Simulation summary

## BaTa2N4 (Cc)
r2SCAN meta-GGA results
gap slope with pressure: 1.8 meV/GPa
computed gap slope with log volume: -0.05 eV
hydrostatic bulk modulus: 31.2 GPa

## Cr2Te2Se (R-3m)
r2SCAN+rVV10 results
gap slope with pressure: -144 meV/GPa
computed gap slope with log volume: 4.61 eV
computed least direct gap slope with log volume: 2.63 eV
log moment slope with log volume: 0.21
hydrostatic bulk modulus: 32.0 GPa

## high-pressure Ama2 LiBH4
r2SCAN meta-GGA results
gap slope with pressure: -185 meV/GPa
computed gap slope with log volume: 3.37 eV
computed least direct gap slope with log volume: 2.02 eV
hydrostatic bulk modulus: 18.3 GPa
observed: LiBH4 (Pnma): bulk modulus = 14.5 GPa

## langbeinite-type K2Zn2(SO4)3
r2SCAN meta-GGA results
gap slope with pressure: 107 meV/GPa
computed gap slope with log volume: -6.57 eV
computed least direct gap slope with log volume: -7.01 eV
hydrostatic bulk modulus: 61.7 GPa

## Ba3AlSb3 (Cmce)
r2SCAN+rVV10 results
gap slope with pressure: -37.3 meV/GPa
computed gap slope with log volume: 1.29 eV
computed least direct gap slope with log volume: 1.29 eV
hydrostatic bulk modulus: 34.5 GPa

## CaMnSi (P4/nmm)
r2SCAN meta-GGA results
gap slope with pressure: -33.0 meV/GPa
computed gap slope with log volume: 1.92 eV
computed least direct gap slope with log volume: 1.86 eV
log moment slope with log volume: 0.39
hydrostatic bulk modulus: 58.1 GPa

## V2O5 (Pbam)
r2SCAN meta-GGA results
gap slope with pressure: 14.5 meV/GPa
computed gap slope with log volume: -0.39 eV
hydrostatic bulk modulus: 26.8 GPa
observed: V2O5 (Pmmn): bulk modulus = 50 GPa

## Rb2HfH6 (Ama2)
r2SCAN meta-GGA results
gap slope with pressure: -27.5 meV/GPa
computed gap slope with log volume: 0.93 eV
computed least direct gap slope with log volume: 0.93 eV
hydrostatic bulk modulus: 33.8 GPa

## B2 RbF
r2SCAN meta-GGA results
gap slope with pressure: 200 meV/GPa
computed gap slope with log volume: -7.44 eV
computed least direct gap slope with log volume: -7.44 eV
hydrostatic bulk modulus: 37.2 GPa
observed: RbF (Fm-3m): bulk modulus = 26.2 GPa

## Mg4SnSi (P4/mmm)
r2SCAN meta-GGA results
gap slope with pressure: -26.5 meV/GPa
computed gap slope with log volume: 1.37 eV
computed least direct gap slope with log volume: 0.83 eV
hydrostatic bulk modulus: 51.5 GPa

## Ca2ZnFeSi4O12 (C2)
r2SCAN+U results
gap slope with pressure: 16.1 meV/GPa
computed gap slope with log volume: -1.81 eV
computed least direct gap slope with log volume: -1.81 eV
log moment slope with log volume: 0.00
hydrostatic bulk modulus: 112 GPa

## SrAu2SnSe4 (I222)
r2SCAN+rVV10 results
gap slope with pressure: -186 meV/GPa
computed gap slope with log volume: 5.46 eV
computed least direct gap slope with log volume: 5.44 eV
hydrostatic bulk modulus: 29.4 GPa

## Ba2NdRuO6 (Fm-3m)
r2SCAN meta-GGA results
remark: 4f levels left out; 4f moments left out
gap slope with pressure: -9.3 meV/GPa
computed gap slope with log volume: 1.32 eV
computed least direct gap slope with log volume: 1.15 eV
log moment slope with log volume: 0.15
hydrostatic bulk modulus: 142 GPa

## C14H11NO3 (P2_1)
r2SCAN+rVV10 results
gap slope with pressure: -189 meV/GPa
computed gap slope with log volume: 1.71 eV
computed least direct gap slope with log volume: 1.71 eV
hydrostatic bulk modulus: 9.1 GPa

## KSb4F13 (I4/m)
r2SCAN+rVV10 results
gap slope with pressure: -61.3 meV/GPa
computed gap slope with log volume: 1.53 eV
computed least direct gap slope with log volume: 1.69 eV
hydrostatic bulk modulus: 25.0 GPa

## BaLaMnSnO6 (Cm)
r2SCAN+U results
gap slope with pressure: -39.2 meV/GPa
computed gap slope with log volume: 5.44 eV
computed least direct gap slope with log volume: 5.07 eV
log moment slope with log volume: 0.23
hydrostatic bulk modulus: 139 GPa